Within HSE06 hybrid DFT, CrCuSr₂O₃S (space group No. 59) (90-degree spiral spin configuration) is found to have a computed VBM–CBM gap of 2.89 eV.

Y₂CaGeO₆ (space group No. 148) was studied in GW (G0W0@r2SCAN), where its computed VBM–CBM gap equals 6.31 eV.

Bi3TaO8 (space group Pc) was studied in HSE06 hybrid DFT, where its computed VBM–CBM gap equals 2.40 eV.

YNaCs₂Cl₆ (space group No. 225) was studied in r2SCAN+rVV10, where its computed VBM–CBM gap equals 5.59 eV.

Ru₂V₂Ti₂ZrHf (space group No. 115) was studied in HSEsol, where its computed VBM–CBM gap equals 0.00 eV.

Re₂O₁₃S₂ (space group No. 32) was studied in HSE06 hybrid DFT, where its computed VBM–CBM gap equals 3.98 eV.

Within GW (G0W0@PBEsol), NbGaBa₂O₆ (space group No. 123) (-1.6% [100] uniaxial strain) is found to have a computed VBM–CBM gap of 2.36 eV.

CrMn₃O₈ (space group No. 186) was studied in HSE06 hybrid DFT, where its computed VBM–CBM gap equals 2.01 eV.

Within r2SCAN+rVV10, AsS₂ (space group No. 5) is found to have a computed VBM–CBM gap of 1.87 eV.

Within HSE06 hybrid DFT, wolframite-type MoMgO₄ is found to have a computed VBM–CBM gap of 4.09 eV. Experimentally, MoMgO4 (C2/m) has a band gap of 4.97 eV (single crystal, optical absorption edge).

Within HSE06 hybrid DFT, a random alloy of Mn₀.₇₅Mg₀.₂₅V₂O₄ (space group No. 88) is found to have a computed VBM–CBM gap of 2.53 eV.

Within MS2, LiTiRhPb (space group F-43m) (on the lattice of LiZrRhPb) is found to have a computed VBM–CBM gap of 0.95 eV.

Within r2SCAN meta-GGA, Pt₉IrRh₂ (space group No. 123) is found to have a computed VBM–CBM gap of 0.00 eV.

Within G0W0 with spin-orbit coupling, MgZnTeSe (space group R3m) is found to have a computed VBM–CBM gap of 2.77 eV.

Ta2WSiC4 (space group P3m1) (+0.75% biaxial strain in the (0001) plane) was studied in HSE06 hybrid DFT, where its computed VBM–CBM gap equals 0.00 eV.

GaCaH₅ (space group No. 4) was studied in DD-r2SCANH+SOC, where its computed VBM–CBM gap equals 4.29 eV.

Within HSE06 hybrid DFT, VNi5 (space group C2/m) (+1.5% uniaxial strain along [001], other dimensions held) is found to have a computed VBM–CBM gap of 0.00 eV.

Within r2SCAN+rVV10, EuB₆ (space group No. 221) is found to have a computed VBM–CBM gap of 0.00 eV.

Within MVS, ScKO₂ (space group No. 194) is found to have a computed VBM–CBM gap of 4.53 eV.

Within HSE06 hybrid DFT, VMn₂S₆ (space group No. 12) is found to have a computed VBM–CBM gap of 0.00 eV.

RbNaTiF6 (space group P312) was studied in HSE06 hybrid DFT, where its computed VBM–CBM gap equals 7.32 eV.

Within HSE06 hybrid DFT, Cs3K2TcO6 (space group C2/m) is found to have a computed VBM–CBM gap of 2.79 eV.

Within HSE06 hybrid DFT, VCd3 (space group Pm-3m) (on the lattice of NbCd3) is found to have a computed VBM–CBM gap of 0.00 eV.

Al₃LuO₆ (space group No. 137) was studied in r2SCAN meta-GGA, where its computed VBM–CBM gap equals 5.86 eV.